Compound & Space group & System & Method & Remark & Result & observed \\
\hline
gallium(III) nitride & - & Fe_Ga-Ga_i associate & HSE06 & Fe_Ga–Ga_i(+3) has rearranged away from the named sites; shallow levels aren't counted & most positive stable charge state 3 e & - \\
amorphous silicon aluminum oxynitride (Al/(Si+Al) = 0.27, N/(N+O) = 0.73) & - & - & r2SCAN+rVV10 & a learned potential made the glass & high-frequency relative permittivity (ε∞) 3.75; total static dielectric constant 8.83 & - \\
YScIn2N4 & P4/mmm & +3.6% biaxial strain in the (001) plane, other dimensions held & r²SCAN & - & mean nearest-neighbour (NN) spacing 2.355 angstrom; smallest first-neighbour distance of yttrium 2.355 angstrom; distance from Y to its farthest first-shell neighbor 2.426 angstrom & - \\
β-gallia & - & interstitial Li diffusion, q = +1 & r²SCAN & this method missed its lab check & E_mig for diffusion along [0 1 0] 0.35 eV & - \\
amorphous Al0.68Ti0.2Si0.12O1.66 & - & - & r2SCAN+rVV10 & a learned potential made the glass & ρ 3.26 g/cc & - \\
MnFe14Co & Cmmm & - & r²SCAN & - & elastic shear modulus 75.4 GPa; tensile modulus 197 GPa; ν 0.31; mass density 7.83 g/cc; B 170 GPa; universal anisotropy index A^U 1.5 & - \\
ordered Sr0.25Ca0.75O & Pm-3m & electrons & HSE06 + SOC & - & maximum PF/τ at room temperature 11 ×10¹⁰ W/(m K² s); maximum PF/τ at 600 K 31 ×10¹⁰ W/(m K² s); maximum PF/τ at 900 K 56 ×10¹⁰ W/(m K² s) & - \\
samarium oxide fluoride & Pnma & - & r²SCAN & - & root-mean-square displacement of Sm along one axis at 0 K 0.031 angstrom; root-mean-square displacement of O along one axis at 0 K 0.053 angstrom; root-mean-square displacement of F along one axis at 0 K 0.067 angstrom & - \\
CuInMo2O8 & C2/c & - & r²SCAN & - & stiffness coefficient c11 207 GPa; stiffness coefficient c12 87.2 GPa; stiffness coefficient c13 115 GPa; stiffness coefficient c22 162 GPa; stiffness coefficient c23 99.4 GPa; stiffness coefficient c33 270 GPa & - \\
(SF6)7(TeF6) & Im-3m & - & r2SCAN+rVV10 & - & E_form -1.97 eV atom⁻¹ & - \\
Mg2Au3Bi & P4/mmm & - & r2SCAN+SOC & doubtful: it includes the strain energy of another functional's geometry & E_form -0.35 eV atom⁻¹ & - \\
Rh3Au2In8 & Cmmm & - & r²SCAN & - & real permittivity ε′ at 633 nm -4.8; Im(ε) at 633 nm 14 & - \\
EuGe2-type calcium disilicide & - & - & r²SCAN & - & calculated VBM–CBM gap 0.00 eV & CaSi2 (6-layer polytype, R-3m): band gap = 0 eV (metallic, no gap) \\
WPt9Ga2 & P4/mmm & - & r²SCAN & - & mean Bader charge on tungsten atoms 1.45 e; mean Bader charge on platinum atoms -0.37 e; mean Bader charge on gallium atoms 0.95 e & - \\
strontium tellurate & Pbcn & self-trapped electron & r²SCAN & - & stabilisation energy of the self-trapped state 0.63 eV; level position below the CBM 2.26 eV; distortion energy E_dist 1.63 eV; hopping barrier 0.42 eV & - \\
chalcopyrite lithium aluminum ditelluride & - & V_Al, in the growth that favours it most & r2SCAN+rVV10 with HSE06 band edges & - & E_form (EF at midgap) 1.72 eV & - \\
Mo2RuPtSi2 & Pmc21 & 1 + 1 superlattice & HSE06 & - & average volume per atom 14.0 Å³ per atom & - \\
cadmium thioindate & Fd-3m & - & an optimally tuned hybrid (PBE-based) & - & tuned short-range exact-exchange mixing parameter 24.3 %; spatial spread of the Wannier orbital on which the hybrid functional is tuned 2.65 Å² & - \\
BaPtWO6 & P312 & - & r2SCAN + SOC & - & spin-orbit-induced spin splitting in the valence band 430 meV; spin splitting of the conduction band 75 meV & - \\
CaMnB2O6 & C2/c & (111) surface & r²SCAN & - & adsorption energy of H2O at a cation site -0.84 eV; adsorption energy of NH3 at a cation site -1.03 eV; H2O adsorption energy minus NH3 adsorption energy on a metal/metalloid cation 0.19 eV & - \\
TiFeRuSi & F-43m & - & r²SCAN & - & elastic shear modulus 149 GPa; tensile modulus 373 GPa; ν 0.26; mass density 7.84 g/cc; B 254 GPa; universal anisotropy index A^U 0.03 & - \\
ScAu4Zn3 & P4/mmm & - & r²SCAN & - & elastic shear modulus 26.8 GPa; tensile modulus 75.0 GPa; ν 0.40; mass density 12.9 g/cc; B 124 GPa; universal anisotropy index A^U 3.9 & - \\
BaTi2PdAs4 & Pbcm & - & r²SCAN & - & E_form -0.93 eV atom⁻¹ & - \\
NiPt3Al4 & R3 & - & r²SCAN & - & Im ε_inter at ħω = 3 eV 15; Im ε_inter at ħω = 5 eV 8.8 & - \\
alpha-PbO2-type germanium oxide & Pbcn & As_Ge, in the growth that favours it most & r2SCAN with HSE06 band edges & further charges may be stable & formation energy at the VBM for charge state +1 -2.22 eV; formation energy at the VBM for charge state -1 5.63 eV & - \\
Ag5Co3F14 & R-3m & - & r²SCAN & - & mass density 5.48 g/cc; cohesive energy per atom 3.61 eV atom⁻¹; D(EF) 0.231 per eV per atom & - \\
CsCuInP6O18 & P-1 & - & r²SCAN & - & separation of the two highest valence bands in the VBM spin channel 0.87 eV; energy spacing ΔE between the α- and β-spin valence-band tops 0.68 eV & - \\
SrAu10Al2 & Fmmm & - & r²SCAN & - & mean Bader charge on strontium atoms 1.50 e; mean Bader charge on gold atoms -0.56 e; mean Bader charge on aluminum atoms 2.04 e & - \\
ThRuSi3 & I4mm & - & PBEsol + SOC & - & ρ(300 K) 30.0 μΩ·cm & - \\
BaSr2Ag2 & P2_1/m & - & r²SCAN & - & R(450 nm) 50 %; R(550 nm) 61 %; R(633 nm) 64 %; R(650 nm) 64 % & - \\
Co5Pt7 & Cm & - & r²SCAN & - & occupation n_3d per Co atom 7.6; centre of gravity of the occupied Co 3d states with respect to the Fermi energy -2.85 eV; occupation n_5d per Pt atom 9.0; centre of gravity of the occupied Pt 5d states with respect to the Fermi energy -3.63 eV & - \\
YRhCoP2 & I-4m2 & - & SevenNet-0 (machine-learned potential) & not the ground state & E_form -1.05 eV atom⁻¹ & - \\